Calculated properties

compound & symmetry & case & functional & remark & result & experiment \\
\hline
zirconium gallium germanide Zr2GaGe3 & Amm2 & - & DFT-r2SCAN & - & cell volume per atom 18.1 Å³ per atom & - \\
aluminum nitride AlN & Fm-3m & - & DFT-r2SCAN & - & minimum Al–N interatomic distance 2.02 Å & - \\
nickel arsenide Ni2As & Immm & - & HSEsol & - & electronic density of states near the Fermi level (within about 0.2 eV) 0.360 states/eV per atom; avg. Fermi velocity vF 6.784 10⁵ m/s & - \\
C8H5KO4 & Pca21 & - & DFT-HSE06 & - & calculated direct band gap 4.70 eV; calculated band gap with SOC 4.68 eV & - \\
C9H10O2 & P21 & - & r2SCAN+rVV10 & - & elastic constant C11 14.6 GPa; elastic constant C12 8.7 GPa; elastic constant C13 10.0 GPa; elastic constant C22 23.0 GPa; elastic constant C23 9.3 GPa; elastic constant C33 20.2 GPa & - \\
barium antimonide Ba2Sb3 & Immm & - & r2SCAN+rVV10 & - & average net Bader charge per Ba atom 1.27 e; average net Bader charge per Sb atom -0.85 e & - \\
RhSe4 & P21/c & - & r2SCAN+rVV10 & - & elastic constant C11 43.1 GPa; elastic constant C12 17.3 GPa; elastic constant C13 14.8 GPa; elastic constant C22 105 GPa; elastic constant C23 35.7 GPa; elastic constant C33 110 GPa & - \\
magnesium iron oxide MgFe2O4 & Cmcm & - & r2SCAN+U & - & K0 190 GPa & MgFe2O4 (inverse spinel, Fd-3m): bulk modulus = 182 GPa (powder) \\
SrCu2SiTe4 & I-42m & temperature: 600, bands: hse06, carriers: electrons, doping: 19 & AMSET without the carriers' screening of phonons (r2SCAN's bands fitted to HSE06's, with spin-orbit coupling) & - & Seebeck coefficient calculated with AMSET at 600 K and an electron concentration of 10¹⁹ cm⁻³ -274 μV/K; n-type PF_max at 600 K calculated with AMSET 6.4 μW/(cm K²); AMSET power factor at 600 K and optimal electron doping along the most favourable axis 7.0 μW/(cm K²); AMSET n-type PF_best/PF_worst at 600 K and the optimal doping for the best axis 1.1; peak dimensionless figure of merit for electron carriers at 600 K with an assumed phonon thermal conductivity κph 0.30 & - \\
potassium calcium praseodymium chloride KCaPrCl6 & P-31c & - & r2SCAN+rVV10 & 4f levels left out & energy above the hull (EAH) 68 meV/atom; density ρ 2.52 g/cm3 & - \\
αII-O5PV & - & point defect Ti_V, in the growth that favours it most & r2SCAN+rVV10 with HSE06 band edges & further charges may be stable & defect formation energy at mid-gap 1.42 eV & - \\
barium strontium antimonide Ba5SrSb4 & C2/m & - & r2SCAN+rVV10 & - & elastic constant C46 0.3 GPa & - \\
F5NSr4 & Immm & - & DFT-r2SCAN & - & root-mean-square displacement of Sr along one axis at 298 K 0.089 Å; root-mean-square displacement of N along one axis at 298 K 0.093 Å; root-mean-square displacement of F along one axis at 298 K 0.119 Å & - \\
strontium actinium neptunium nitride Sr2AcNpN4 & P2/m & - & DFT-r2SCAN & - & energy above the hull (EAH) 55 meV/atom; E_coh per atom 5.05 eV per atom; density ρ 7.96 g/cm3; heat of formation with spin-orbit effects included -1.239 eV per atom & - \\
BrI2K3 & P-3m1 & - & r2SCAN+rVV10 & - & vibrational free energy at 50 K 14 meV/atom; vibrational free energy at 100 K 4 meV/atom; vibrational free energy at 200 K -30 meV/atom; vibrational free energy at 298 K -76 meV/atom; vibrational free energy at 600 K -262 meV/atom; vibrational free energy at 1000 K -569 meV/atom & - \\
Pt2Pd2Cd intermetallic & Immm & - & HSE12 & - & calculated Eg 0.00 eV & - \\
Y4TlIn3 & P4/mmm & - & DFT-r2SCAN & - & cell volume per atom 26.6 Å³ per atom & - \\
cesium beryllium arsenide CsBe4As3 & P4/mmm & - & PET-OMAD-S (machine-learned potential) & without LO-TO splitting & highest optical phonon frequency at Γ 534 cm^-1 & - \\
Au2Ga2S3Se & C2 & - & DFT-r2SCAN & has imaginary modes & electronic dielectric constant 7.57; index of refraction 2.75; Δn 0.525; reflectance in the transparent region below the gap 0.218; electronic polarizability volume 29.4 Å³ per formula unit; largest ωLO among the polar modes 384 cm^-1 & - \\
Y2IrAuGa4 intermetallic & Amm2 & - & DFT-r2SCAN & - & resistivity × MFP, worst axis 29.1 ×10⁻¹⁶ Ω m² & - \\
barium zinc silicide Ba3ZnSi2 & P21/c & - & DFT-r2SCAN & without LO-TO splitting & highest optical phonon frequency at Γ 372 cm^-1 & - \\
GeN4SiZn2 & P21 & (10-1) surface plane, terminated by N (out of ZnN), with Zn (out of ZnN) and Zn beneath & DFT-r2SCAN & - & outward relaxation of surface N atoms relative to the slab center -0.01 Å & - \\
potassium zirconium oxide K2ZrO3 & Pnma & - & DFT-r2SCAN & - & K-site Vzz 1.50 ×10²¹ V/m²; K-site field-gradient asymmetry parameter 0.43; absolute value of the nuclear quadrupole coupling constant of potassium 2.19 MHz; K NQR frequency ν_NQR (highest line) 1.13 MHz; Zr-site Vzz 7.82 ×10²¹ V/m²; Zr-site field-gradient asymmetry parameter 0.92 & - \\
FeMnPtPd2Ni3 & Pm & at 3 GPa & DFT-PBEsol & - & electronic density of states near the Fermi level (within about 0.2 eV) 0.947 states/eV per atom; near-EF spin polarization -49.69 %; largest local magnetic moment (spin contribution) 3.390 μB & - \\
amorphous Hf26.1Lu8.7O65.2 & - & - & r2SCAN+rVV10 & a learned potential made the glass & optical dielectric constant 4.21; static dielectric constant (electronic + ionic) 19.7 & - \\
Pmmn Ag3Sn(001) on Fddd Sc2S3(001) & - & - & r2SCAN+rVV10 & - & shortest film–substrate distance 2.53 Å; dipole potential step across the interface 0.05 eV & - \\
calcium copper oxide Ca2CuO3 & Immm & - & DFT (LDA) & - & cell volume per atom 12.0 Å³ per atom & volume = 12.56 Å³/atom (diffraction) \\
Ba3SrCo2Pd2N2 & Fmmm & - & SevenNet-0 (machine-learned potential) & - & Debye temperature from elastic constants 216.5 K & - \\
zirconium molybdenum silicide Zr2Mo3Si4 & Pnma & - & DFT-r2SCAN & - & electronic density of states at the Fermi level N(EF) 0.51 per eV per atom & - \\
N5O2Zr5 & Cm & - & DFT-r2SCAN & - & free-carrier plasma frequency 2.63 eV; root-mean-square Fermi velocity 6.04 ×10⁵ m/s; electrical resistivity times electron MFP 43.8 ×10⁻¹⁶ Ω m²; plasma frequency along the direction where it is lowest 1.24 eV; maximum Drude plasma frequency 4.09 eV; resistivity–mean free path product along the best axis 18.6 ×10⁻¹⁶ Ω m² & - \\
anti-K2NiF4-type Ca4P2O(001) with a hexagonal La10Si8O3(10-10) overlayer & - & - & r2SCAN+rVV10 & this method failed a lab check: work of separation & interface separation energy 1.32 J m-2 & - \\
BiP3O9 & P21/c & at 600 K & DFT-r2SCAN & - & κL,a 0.94 W m-1 K-1; c-axis phonon thermal conductivity kph 0.95 W m-1 K-1 & - \\